DFT results

When the $\mathrm{Ge_{Sb}}$ defect in yttrium platinum antimonide [F$\bar{4}$3m, no. 216] (Ge doping level: 25%) is calculated with r2SCAN meta-GGA, the lattice constant a is 6.548 Å, the mean distance from the doped site to its 4 nearest neighbours is 2.802 Å and the change in volume per atom is -1.661 %.
When In$_{2}$NP [Pmc2$_{1}$, no. 26] is calculated with DFT (PBEsol), the lattice constant a is 3.830 Å, the lattice constant b is 6.646 Å, the lattice constant c is 6.265 Å, the density is 5.719 g/cm³, the mean distance to the nearest neighbour is 2.266 Å and the shortest distance from In to its first shell of neighbours is 2.173 Å.
We ran DFT (PBEsol) on Al$_{3}$P$_{2}$Sb [I$\bar{4}$m2, no. 119] ((001) in-plane biaxial strain of +0.8%) and found that its lattice constant a is 4.066 Å, its lattice constant c is 16.90 Å, its density is 3.146 g/cm³, its mean distance to the nearest neighbour is 2.443 Å, its shortest distance from Sb to its first shell of neighbours is 2.610 Å and its longest distance from Sb to its first shell of neighbours is 2.610 Å.
When the $\mathrm{As_{Si}}$ defect (next to 4 Pd, 2 Pt and 2 Si) in PdPtSi$_{2}$ [Pmc2$_{1}$, no. 26] (with 6.25% arsenic and +2.4% equibiaxial strain parallel to (010) in the ordered crystal's frame) is calculated with DFT (PBEsol), the lattice constant a is 3.616 Å, the lattice constant b is 5.892 Å, the lattice constant c is 5.680 Å, the mean distance from the doped site to its 8 nearest neighbours is 2.680 Å and the change in volume per atom is 0.462 %.
In the lab, InTe (Fm-3m) at ambient pressure shows a = 6.154 Å. In the lab, InTe (I4/mcm) at ambient pressure shows a density of 6.29 g/cm³ (298 K). We ran DFT (PBEsol) on NaCl-type indium(II) telluride (at 6 GPa) and found that its lattice constant a is 5.964 Å, its density is 7.590 g/cm³, its mean distance to the nearest neighbour is 2.982 Å, its shortest distance from In to its first shell of neighbours is 2.982 Å, its longest distance from In to its first shell of neighbours is 2.982 Å and its change in volume is -9.123 %.
When ordered AlAs$_{0.5}$Sb$_{0.5}$ [Cm, no. 8] is calculated with DFT (PBE), the lattice constant a is 14.00 Å, the lattice constant b is 4.232 Å, the lattice constant c is 7.329 Å, the density is 3.894 g/cm³, the mean distance to the nearest neighbour is 2.539 Å and the β of the conventional cell is 100.1 °.
When AgO$_{2}$Y [P6$_{3}$/mmc, no. 194] is calculated with DFT (PBEsol), the lattice constant a is 3.488 Å, the lattice constant c is 12.25 Å, the density is 5.887 g/cm³ and the mean distance to the nearest neighbour is 2.090 Å.
When the $\mathrm{Ti_{Ga}}$ defect (site 1 of 4) in AlGa$_{4}$InP$_{6}$ [P3m1, no. 156] (1 in every 12 substituted) is calculated with r2SCAN meta-GGA, the lattice constant a is 3.906 Å, the lattice constant c is 19.35 Å, the mean distance from the doped site to its 4 nearest neighbours is 2.422 Å and the change in volume per atom is 1.001 %.
When CdFPZn [P$\bar{6}$m2, no. 187] is calculated with DFT-LDA, the lattice constant a is 4.022 Å, the lattice constant c is 4.995 Å, the density is 5.405 g/cm³, the mean distance to the nearest neighbour is 2.322 Å and the shortest distance between two atoms is 2.322 Å.
In the lab, AgAuZn2 (Fm-3m) shows a = 6.296 Å (L2_1 Cu2MnAl type, slow cooled to room temperature). We ran DFT (PBEsol) on L21 AgAuZn$_{2}$ and found that its lattice constant a is 6.241 Å.
When ZrN (Fm-3m) is measured, a = 4.577 Å (fcc) and the density is 7.32 g/cm³ (theoretical density). We ran DFT (PBEsol) on rocksalt zirconium mononitride and found that its lattice constant a is 4.555 Å, its density is 7.397 g/cm³, its mean distance to the nearest neighbour is 2.277 Å and its mean distance from N to its 6 nearest neighbours is 2.277 Å.
We ran DFT (PBEsol) on CoCuAl3 [P3m1] and found that its lattice constant a is 4.038 Å, its lattice constant c is 4.893 Å, its density is 4.889 g/cm³ and its mean distance to the nearest neighbour is 2.409 Å.
In experiments on CuGaO2 (R-3m), a = 2.97, c = 17.17 Å (3-layer polytype, powder) and the density is 6.034 g/cm³ (X-ray). When 3R-copper(I) gallium oxide is calculated with DFT (PBEsol), the lattice constant a is 2.974 Å, the lattice constant c is 17.14 Å, the density is 6.271 g/cm³, the mean distance to the nearest neighbour is 1.882 Å, the shortest distance from O to its first shell of neighbours is 1.845 Å and the longest distance from O to its first shell of neighbours is 1.993 Å.
In experiments on ReB2 (P63/mmc) at ambient pressure, a = 2.899, c = 7.475 Å (powder, 300 K, X-ray diffraction) and the density is 12.7 g/cm³. When hexagonal rhenium diboride (at 1.5 GPa) is calculated with r2SCAN meta-GGA, the lattice constant a is 2.902 Å, the lattice constant c is 7.464 Å, the density is 12.68 g/cm³, the mean distance to the nearest neighbour is 1.956 Å, the shortest distance from B to its first shell of neighbours is 1.822 Å and the longest distance from B to its first shell of neighbours is 1.822 Å.
We ran PBE+D3(BJ) on LiCuHf2Se5 [Cmcm] and found that its lattice constant a is 3.707 Å, its lattice constant b is 12.74 Å, its lattice constant c is 16.15 Å, its density is 7.162 g/cm³, its mean distance to the nearest neighbour is 2.564 Å and its mean spacing of the layers is 6.370 Å.
In experiments on unstrained Sn (white tin, I41/amd), the density is 7.29 g/cm³ (288 K). In experiments on unstrained Sn (β, I41/amd), a = 5.83, c = 3.18 Å. When beta-elemental tin ((001) in-plane biaxial strain of +2%) is calculated with DFT (PBEsol), the lattice constant a is 5.945 Å, the lattice constant c is 3.123 Å, the density is 7.145 g/cm³, the mean distance to the nearest neighbour is 3.073 Å, the shortest distance from Sn to its first shell of neighbours is 3.073 Å and the longest distance from Sn to its first shell of neighbours is 3.123 Å.
Experiment gives Au5Ca (F-43m) a = 7.747 Å (C15b). When Au$_{5}$Ca [F$\bar{4}$3m, no. 216] is calculated with r2SCAN meta-GGA, the lattice constant a is 7.794 Å, the density is 14.38 g/cm³ and the mean distance to the nearest neighbour is 2.910 Å.
When the $\mathrm{Cd_{Y}}$ defect in EuSe$_{4}$Y$_{2}$ [I$\bar{4}$2d, no. 122] (1 in every 8 substituted) is calculated with DFT (PBE), the lattice constant a is 8.880 Å, the lattice constant c is 8.783 Å, the mean distance from the doped site to its 8 nearest neighbours is 3.114 Å and the change in volume per atom is 0.643 %.
We ran DFT (PBEsol) on C$_{2}$Ge$_{2}$Si$_{3}$Sn [R3m, no. 160] and found that its lattice constant a is 3.602 Å and its lattice constant c is 35.99 Å.
In experiments on unstrained InP (F-43m), a = 5.87 Å (300 K) and the density is 4.787 g/cm³ (300 K). When zincblende indium(III) phosphide ((111) in-plane biaxial strain of +0.75%) is calculated with DFT (PBEsol), the lattice constant a is 5.902 Å, the density is 4.711 g/cm³, the mean distance to the nearest neighbour is 2.549 Å, the shortest distance from In to its first shell of neighbours is 2.549 Å, the longest distance from In to its first shell of neighbours is 2.558 Å and the strain normal to the (111) plane is -0.462 %.
In experiments on IrO2 (P42/mnm), a = 4.49, c = 3.14 Å (rutile) and the density is 11.66 g/cm³ (tetragonal). When IrO2 [P42/mnm] is calculated with r2SCAN meta-GGA, the lattice constant a is 4.487 Å, the lattice constant c is 3.162 Å, the density is 11.70 g/cm³ and the mean distance to the nearest neighbour is 1.959 Å.
When Ca2IP (R-3m) at ambient pressure is measured, a = 4.31 Å. We ran DFT (PBEsol) on Ca$_{2}$IP [R$\bar{3}$m, no. 166] (at 8 GPa) and found that its lattice constant a is 4.056 Å, its lattice constant c is 20.55 Å, its density is 4.050 g/cm³, its mean distance to the nearest neighbour is 2.815 Å, its shortest distance from I to its first shell of neighbours is 3.113 Å and its longest distance from I to its first shell of neighbours is 3.113 Å.
In experiments on PtAl2 (Fm-3m), a = 5.922 Å (cubic) and the density is 7.963 g/cm³ (X-ray). When fluorite-type platinum dialuminide is calculated with DFT (PBEsol), the lattice constant a is 5.897 Å, the density is 8.067 g/cm³ and the mean distance to the nearest neighbour is 2.553 Å.
We ran DFT (PBEsol) on the $\mathrm{Sn_{P}}$ defect in ordered AlAs$_{0.5}$P$_{0.5}$ [P$\bar{4}$m2, no. 115] (1 in every 8 substituted) and found that its lattice constant a is 3.977 Å, its lattice constant c is 5.606 Å, its mean distance from the doped site to its 4 nearest neighbours is 2.602 Å and its change in volume per atom is 2.377 %.
When Al$_{4}$As$_{5}$Ga$_{3}$P$_{2}$ [Cm, no. 8] is calculated with DFT (PBEsol), the lattice constant a is 17.29 Å, the lattice constant b is 3.968 Å, the lattice constant c is 9.714 Å and the β of the conventional cell is 112.0 °.
We ran r2SCAN meta-GGA on C$_{2}$SiZr [P3m1, no. 156] ((0001) in-plane biaxial strain of -0.8%) and found that its lattice constant a is 3.284 Å, its lattice constant c is 16.92 Å, its density is 4.519 g/cm³, its mean distance to the nearest neighbour is 1.981 Å, its shortest distance from C to its first shell of neighbours is 1.881 Å and its longest distance from C to its first shell of neighbours is 2.212 Å.
When Mg (P63/mmc) at ambient pressure is measured, the density is 1.74 g/cm³ (cast). When Mg (hcp, P63/mmc) at ambient pressure is measured, a = 3.209, c = 5.213 Å (293 K). When hcp magnesium metal (at 2 GPa) is calculated with DFT (PBEsol), the lattice constant a is 3.138 Å, the lattice constant c is 5.027 Å, the density is 1.883 g/cm³, the mean distance to the nearest neighbour is 3.098 Å, the shortest distance from Mg to its first shell of neighbours is 3.098 Å and the longest distance from Mg to its first shell of neighbours is 3.138 Å.
When CaCd [R$\bar{3}$m, no. 166] is calculated with DFT (PBEsol), the lattice constant a is 5.336 Å, the lattice constant c is 6.520 Å, the density is 4.726 g/cm³, the mean distance to the nearest neighbour is 3.260 Å and the mean distance from Cd to its 8 nearest neighbours is 3.265 Å.
When the $\mathrm{Mo_{Ti}}$ defect (site 1 of 2) in NbSi$_{8}$Ti$_{3}$ [Cm, no. 8] (1 in every 6 substituted) is calculated with DFT (PBE), the lattice constant a is 7.087 Å, the lattice constant b is 7.182 Å, the lattice constant c is 7.073 Å, the mean distance from the doped site to its 10 nearest neighbours is 2.669 Å and the change in volume per atom is -0.010 %.
Measurements on Mo (bcc, Im-3m) at ambient pressure find a = 3.147 Å (293 K) and a density of 10300 kg/m³. When molybdenum [Im$\bar{3}$m, no. 229] (at 7.5 GPa) is calculated with DFT (PBEsol), the lattice constant a is 3.101 Å, the density is 10.69 g/cm³, the mean distance to the nearest neighbour is 2.685 Å, the shortest distance from Mo to its first shell of neighbours is 2.685 Å, the longest distance from Mo to its first shell of neighbours is 2.685 Å and the change in volume is -2.485 %.
In experiments on NiAs (NiAs type, P63/mmc) at ambient pressure, a = 3.619, c = 5.034 Å (298 K). In experiments on NiAs (niccolite, P63/mmc) at ambient pressure, the density is 8 g/cm³. We ran DFT (PBEsol) on nickeline (NiAs) [P63/mmc] (at 4 GPa) and found that its lattice constant a is 3.571 Å, its lattice constant c is 4.907 Å, its density is 8.186 g/cm³, its mean distance to the nearest neighbour is 2.399 Å, its shortest distance from As to its first shell of neighbours is 2.399 Å and its longest distance from As to its first shell of neighbours is 2.399 Å.
Experiment gives AgI (P63mc) a = 4.596, c = 7.5 Å (iodargyrite, zincite type, 298 K, X-ray diffraction) and a density of 5.67 g/cm³ (β, wurtzite). When beta-AgI [P63mc] is calculated with DFT (PBEsol), the lattice constant a is 4.559 Å, the lattice constant c is 7.449 Å, the density is 5.815 g/cm³, the mean distance to the nearest neighbour is 2.792 Å, the shortest distance from Ag to its first shell of neighbours is 2.792 Å and the longest distance from Ag to its first shell of neighbours is 2.794 Å.